Simulation summary

When RhSn<sub>2</sub> (space group Fm-3m) ((001) biaxial strain, ε = +1%) is calculated with rev-vdW-DF2, the V/N is 22.9 A^3/atom. Measurements on unstrained RhSn2 (I4/mcm) find a volume of 19.37 Å³/atom (diffraction). We ran GAM on Y<sub>2</sub>FeC (space group Immm) (spin-polarized, FM) and found that its near-Fermi-level density of states (DOS, window half-width ≈ 0.4 eV) is 1.002 states/eV per atom, its electron spin polarization in an energy window around E<sub>F</sub> is -19.82 % and its maximum local spin moment is 2.488 Bohr magnetons. When AuGeS (space group Pmn21) is calculated with DFT (r2SCAN), the reflectance at 450 nm is 47 %, the reflectance at 550 nm is 43 %, the reflectance at 633 nm is 44 % and the reflectance at 650 nm is 44 %. We ran phonons alone in r2SCAN, at 300 K on Ca2RhZn6 (space group P-3m1) and found that its conduction-electron mean free path at room temperature calculated with r2SCAN plus any correction for spin-orbit interaction is 7.1 nm and its intrinsic (phonon-limited) resistivity ρ at room temperature is 22.89 uOhm cm.